First-principles data

According to r2SCAN+rVV10 shifted to the HSE06 gap, Ba1 Ga2 Se6 Sn1 (C2/c, #15) has a refractive index n (λ → ∞) of 2.61, an ε_inf of 6.83, an index of refraction at 589 nm of 2.90, an optical birefringence (λ → ∞) of 0.234, a Δn(589 nm) of 0.397 and a threshold energy for direct absorption of 1 per micrometer of 1.59 eV. At the r2SCAN+rVV10 shifted to the HSE06 gap level, Br6 Cs2 H2 Hg1 (C2/m, #12) shows a refractive index n (λ → ∞) of 1.85, an ε_inf of 3.43, an index of refraction at 589 nm of 1.91, an optical birefringence (λ → ∞) of 0.147, a Δn(589 nm) of 0.173 and a threshold energy for direct absorption of 1 per micrometer of 3.46 eV. At the r2SCAN+rVV10 shifted to the HSE06 gap level, C₁₆H₁₄N₂O₅ (P1̄, #2) shows a refractive index n (λ → ∞) of 2.24, an ε_inf of 5.00, an index of refraction at 589 nm of 3.04, an optical birefringence (λ → ∞) of 1.348, a Δn(589 nm) of 2.599 and a threshold energy for direct absorption of 1 per micrometer of 1.71 eV. At the r2SCAN+U+rVV10 shifted to the HSE06 gap level, HgMoCl6 (P-1) shows a refractive index n (λ → ∞) of 2.15, an ε_inf of 4.63, an index of refraction at 589 nm of 2.39, an optical birefringence (λ → ∞) of 0.249, a Δn(589 nm) of 0.503 and a threshold energy for direct absorption of 1 per micrometer of 1.76 eV. At the r2SCAN+rVV10 shifted to the HSE06 gap level, Cl6 Cs3 In1 Rb2 (C2/m, #12) shows a refractive index n (λ → ∞) of 1.67, an ε_inf of 2.78, an index of refraction at 589 nm of 1.70, an optical birefringence (λ → ∞) of 0.003, a Δn(589 nm) of 0.002 and an Abbe value of 27. According to r2SCAN+rVV10 shifted to the HSE06 gap, Bi1 Br1 Cl2 (Cm, #8) has a refractive index n (λ → ∞) of 2.13, an ε_inf of 4.52, an index of refraction at 589 nm of 2.23, an optical birefringence (λ → ∞) of 0.082, a Δn(589 nm) of 0.099 and an Abbe value of 15. At the r2SCAN+rVV10 shifted to the HSE06 gap level, vacancy-ordered double perovskite K₂SnCl₆ (Fm3̄m, #225) shows a refractive index n (λ → ∞) of 1.74, an ε_inf of 3.01, an index of refraction at 589 nm of 1.77, an Abbe value of 35, a threshold energy for direct absorption of 1 per micrometer of 4.27 eV and a calculated optical absorption onset relative to E_g of 0.55 eV. In the lab, it shows a refractive index of 1.6717 (single crystal, at 486.1 nm). According to r2SCAN shifted to the HSE06 gap + SOC, Rb2K2HgBi2 (R-3m) has a refractive index n (λ → ∞) of 2.63, an ε_inf of 6.92, an index of refraction at 589 nm of 3.22, an optical birefringence (λ → ∞) of 0.863, a Δn(589 nm) of 1.823 and a threshold energy for direct absorption of 1 per micrometer of 1.13 eV. According to r2SCAN shifted to the HSE06 gap, O2 Sm2 Te1 (I4/mmm, #139) has a refractive index n (λ → ∞) of 2.50, an ε_inf of 6.24, an index of refraction at 589 nm of 2.67, an optical birefringence (λ → ∞) of 0.216, a Δn(589 nm) of 0.311 and a threshold energy for direct absorption of 1 per micrometer of 2.97 eV. According to r2SCAN+rVV10 shifted to the HSE06 gap, C₃₆H₁₆F₁₀O₂ (P1̄, #2) has a refractive index n (λ → ∞) of 2.02, an ε_inf of 4.06, an index of refraction at 589 nm of 2.45, an optical birefringence (λ → ∞) of 0.998, a Δn(589 nm) of 1.861 and a threshold energy for direct absorption of 1 per micrometer of 2.43 eV. At the r2SCAN shifted to the HSE06 gap level, O3 Ra1 Ti1 (Pm3̄m, #221) shows a refractive index n (λ → ∞) of 2.35, an ε_inf of 5.52, an index of refraction at 589 nm of 2.47, an Abbe value of 13, a threshold energy for direct absorption of 1 per micrometer of 3.05 eV and a calculated optical absorption onset relative to E_g of 0.01 eV. According to r2SCAN shifted to the HSE06 gap, Ca1 Cs1 In1 O3 (Cmcm, #63) has a refractive index n (λ → ∞) of 1.86, an ε_inf of 3.45, an index of refraction at 589 nm of 1.89, an optical birefringence (λ → ∞) of 0.018, a Δn(589 nm) of 0.018 and an Abbe value of 33. According to r2SCAN+rVV10 shifted to the HSE06 gap, C₆H₁₈B₃Cl₆N₃Si₃ (R3c, #161) has a refractive index n (λ → ∞) of 1.64, an ε_inf of 2.70, an index of refraction at 589 nm of 1.66, an optical birefringence (λ → ∞) of 0.076, a Δn(589 nm) of 0.081 and an Abbe value of 50. At the r2SCAN shifted to the HSE06 gap level, Cs1 Mo2 O8 Tm1 (P3̄m1, #164) shows a refractive index n (λ → ∞) of 1.77, an ε_inf of 3.12, an index of refraction at 589 nm of 1.80, an optical birefringence (λ → ∞) of 0.033, a Δn(589 nm) of 0.035 and an Abbe value of 32. At the r2SCAN+rVV10 shifted to the HSE06 gap level, C₁₃H₁₃N₃O₅ (P1̄, #2) shows a refractive index n (λ → ∞) of 2.11, an ε_inf of 4.47, an optical birefringence (λ → ∞) of 1.206, a Δn(589 nm) of 3.716 and a threshold energy for direct absorption of 1 per micrometer of 2.09 eV. According to r2SCAN+U shifted to the HSE06 gap, RbNiCl3 (P63/mmc) has a refractive index n (λ → ∞) of 1.74, an ε_inf of 3.02, an index of refraction at 589 nm of 1.77, an optical birefringence (λ → ∞) of 0.033, a Δn(589 nm) of 0.037 and an Abbe value of 36. As measured, it has a refractive index of 1.693 (at 589 nm, in the basal plane, grain immersion in white light). According to r2SCAN shifted to the HSE06 gap + SOC, Ag3 Bi2 K1 Rb2 (R3̄m, #166) has a refractive index n (λ → ∞) of 3.02, an ε_inf of 9.12, an index of refraction at 589 nm of 4.45, an optical birefringence (λ → ∞) of 0.140, a Δn(589 nm) of 0.696 and a threshold energy for direct absorption of 1 per micrometer of 1.52 eV. At the r2SCAN shifted to the HSE06 gap level, Fr3IrF6 (C2/m) shows a refractive index n (λ → ∞) of 1.62, an ε_inf of 2.61, an index of refraction at 589 nm of 1.63, an optical birefringence (λ → ∞) of 0.001, a Δn(589 nm) of 0.002 and an Abbe value of 63. According to r2SCAN+rVV10 shifted to the HSE06 gap, C₁₅H₁₂CdN₄O₄ (P1̄, #2) has a refractive index n (λ → ∞) of 1.76, an ε_inf of 3.10, an index of refraction at 589 nm of 1.80, an optical birefringence (λ → ∞) of 0.156, a Δn(589 nm) of 0.175 and an Abbe value of 26. According to r2SCAN+U shifted to the HSE06 gap, Cs2 F6 Mo1 Tl1 (Fm3̄m, #225) has a refractive index n (λ → ∞) of 1.67, an ε_inf of 2.80, an index of refraction at 589 nm of 1.70, an Abbe value of 33, a threshold energy for direct absorption of 1 per micrometer of 4.20 eV and a calculated optical absorption onset relative to E_g of 0.31 eV. According to r2SCAN shifted to the HSE06 gap, La(SO4)Cl (P21/c) has a refractive index n (λ → ∞) of 1.74, an ε_inf of 3.03, an index of refraction at 589 nm of 1.76, an optical birefringence (λ → ∞) of 0.024, a Δn(589 nm) of 0.026 and an Abbe value of 58. At the r2SCAN shifted to the HSE06 gap level, K2Pt(IO3)6 (R-3) shows a refractive index n (λ → ∞) of 2.07, an ε_inf of 4.29, an index of refraction at 589 nm of 2.14, an optical birefringence (λ → ∞) of 0.049, a Δn(589 nm) of 0.047 and an Abbe value of 22. According to r2SCAN shifted to the HSE06 gap, Ag1 S2 Y1 (Pnma, #62) has a refractive index n (λ → ∞) of 2.72, an ε_inf of 7.42, an index of refraction at 589 nm of 3.04, an optical birefringence (λ → ∞) of 0.148, a Δn(589 nm) of 0.265 and a threshold energy for direct absorption of 1 per micrometer of 2.21 eV. According to r2SCAN shifted to the HSE06 gap, H8 Lu1 N4 Rb1 (C2/c, #15) has a refractive index n (λ → ∞) of 1.65, an ε_inf of 2.74, an index of refraction at 589 nm of 1.68, an optical birefringence (λ → ∞) of 0.026, a Δn(589 nm) of 0.034 and an Abbe value of 33.